Computed values

Compound	Symmetry	System	Method	Average volume per atom [Å³ per atom]	expt.
Nb3Te2	I4/mmm	-0.75% uniaxial strain along [110]	r²SCAN+D3(BJ)	22.1	-
AlThI	P-3m1	-	r²SCAN+rVV10	31.3	-
Pb31TeSe32	Cm	-	HSEsol	28.5	-
Sr4AgCu3	Pmm2	-0.5% uniaxial strain parallel to [100]	GGA-PBEsol	27.9	-
Y2Ag2Se3S	Cm	P = 2 GPa	MACE-MPA-0 (machine-learned potential)	24.8	-
rhombohedral perovskite potassium niobate	-	(11-20) biaxial strain, ε = +1%	r²SCAN	13.2	unstrained KNbO3 (P4mm): volume 12.98 Å³/atom (diffraction)
rhombohedral cadmium titanate	-	-	r²SCANh	11.7	volume 11.85 Å³/atom (diffraction)
LaAuO3	Pm-3m	-	SevenNet-l3i5 (machine-learned potential)	14.4	LaAuO3 (Pbcm): volume 15.02 Å³/atom (diffraction)